Calculated properties

DFT-r2SCAN gives Ni4RhPd4 (I4/mmm) a bulk elastic modulus of 196 GPa.
MACE-MPA-0 (machine-learned potential) predicts that TaAuCu (P6̄m2, #187) has a cell volume per atom of 15.6 A^3/atom.
DFT-r2SCAN gives KNaS (Pnma, #62) an enthalpy of formation of -1.30 eV/atom.
rSCAN gives Ca₂In (I4/mmm, #139) a calculated band-gap energy of 0.00 eV.
DFT-HSE06 predicts that scheelite-type YVO₄ (-1.2% (100) biaxial strain) has a cell volume per atom of 11.6 A^3/atom. Measurements on unstrained YVO4 (I41/amd) find a volume of 13.28 Å³/atom (diffraction).
HSE06 + spin-orbit coupling predicts that the junction between CdS and In₀.₄₃₇₅Al₀.₃₇₅Ga₀.₁₈₇₅As (substrate: MgS₀.₅Se₀.₅(110)) (remark: this method failed a lab check: barrier for electrons) has a conduction band offset Ec(In₀.₄₃₇₅Al₀.₃₇₅Ga₀.₁₈₇₅As) − Ec(CdS) of 0.484 eV.
DFT-r2SCAN predicts that BaNi₂Zn (R3̄m, #166) has a reflection dip wavelength λ_dip of 560 nm and a reflectivity at the dip of 50 %.
r2SCAN+U gives RbMnPuBr₆ (P3̄1c, #163) a calculated smallest direct band-gap energy Eg,dir of 1.97 eV and a calculated SOC-corrected band gap of 1.83 eV.
DFT-PBEsol gives NaIrS₂ (P3̄m1, #164) (remark: doubtful) an ε∞ (isotropic average) of 10.03 and a long-wavelength index of refraction (isotropic average) of 3.167.
r2SCAN+rVV10 predicts that K4SiS4 (P42/nmc) has a cell volume per atom of 27.8 A^3/atom.
DFT-r2SCAN gives ScCrCo₂Sb₂ (Pmn2₁, #31) a worst-axis ρ0λ of 76.5 ×10⁻¹⁶ Ω m² and a transport spin polarisation of -13 %.
PET-MAD-S 1.6 (machine-learned potential) gives wurtsalt ZnZrN₂ (P3m1, #156) a C44 of 53.78 GPa, a Poisson's ratio (Voigt–Reuss–Hill average) of 0.301, a longitudinal sound velocity vl (polycrystalline) of 7.101 km/s, a vt (polycrystal) of 3.790 km/s and a Debye temperature from elastic constants of 547.0 K.
DFT-r2SCAN predicts that Ca4TiSiO8 (Cmmm) has a cell volume per atom of 11.5 A^3/atom.
DFT-r2SCAN gives TiNb₆In₂ (C2/m, #12) a magnetization M of 0.00 μB/atom.
r2SCAN+rVV10 gives Cs₂CuBr₄ (Pnma, #62) an average on-site IFC (Cs) of 24 N/m, an average on-site IFC (Cu) of 113 N/m and an average on-site IFC (Br) of 51 N/m.
DFT-r2SCAN predicts that NiIr₄ZnGa₂ (P4/mmm, #123) has a logarithmic derivative of the magnetic moment with respect to volume of 0.78 and a modulus of hydrostatic compression of 253 GPa.
MACE-MPA-0 (machine-learned potential) gives Ba₂NiCu₃Si₂ (P3m1, #156) a C44 of 9.12 GPa and a Poisson's ratio (Voigt–Reuss–Hill average) of 0.298.
r2SCAN + spin-orbit coupling predicts that CB electrons in Ge (remark: The undoped crystal's own electrons and holes change the coefficient by 10 μV/K or more up to 10¹⁸ per cm³ at 600 K and up to 10¹⁹ at 900 K, and the second set's often at heavier doping and lower temperature too. Those values hang on the gap, and on giving electrons and holes the same relaxation time. r2SCAN usually makes a gap too narrow. HSE06 gives these bands a gap of 0.69 eV) has a maximum S²σ/τ at 600 K for abs(S) ≥ 100 μV/K of 40 ×10¹⁰ W/(m K² s) and a maximum S²σ/τ at 900 K for abs(S) ≥ 100 μV/K of 100 ×10¹⁰ W/(m K² s).
DFT-r2SCAN predicts that Y₂NiPt₃Ga₂ (P3m1, #156) has a worst-axis ρ0λ of 21.6 ×10⁻¹⁶ Ω m².
PET-OMat-S (machine-learned potential) predicts that Mn₂CoGe (F4̄3m, #216) (-1% (001) biaxial strain) (remark: without LO-TO splitting) has a highest-frequency Γ mode without LO–TO splitting of 263 1/cm.
r2SCAN+U predicts that Cr(BF₄)₂ (C2/c, #15) has a Curie temperature of 2.2 K, a mean-field transition temperature TMF of 3.5 K, a paramagnetic Curie–Weiss temperature of 3.5 K, a width of the magnon spectrum of 1.1 meV, a spin wave stiffness parameter Dsw of 1.2 meV Å² and an Aex of 0.02 pJ/m.
r2SCAN+rVV10 predicts that the Sc (101̄0)/1L MoS₂ contact (remark: the sheet didn't stay whole) has an unrelaxed interfacial cleavage energy of 3.32 J/m², a monolayer–substrate separation of 1.75 Å, a contact work function of 3.69 eV and an E_vac(with sheet) − E_vac(without sheet) of 1.29 eV.
r2SCAN+rVV10 gives Eu₃TaAs₃O (Pnma, #62) a N_5d(EF) of Eu in states/(eV·Eu atom) of 0.028, a N_4f(EF) of Eu in states/(eV·Eu atom) of 0.31, a N_5d(EF) of Ta in states/(eV·Ta atom) of 0.035, a N_4s(EF) of As in states/(eV·As atom) of 0.001, a N_4p(EF) of As in states/(eV·As atom) of 0.021 and a N_2p(EF) of O in states/(eV·O atom) of 0.009.
DFT-HSE06 predicts that Rb₂Pd₃P₂ (C2, #5) has a calculated band-gap energy of 0.00 eV.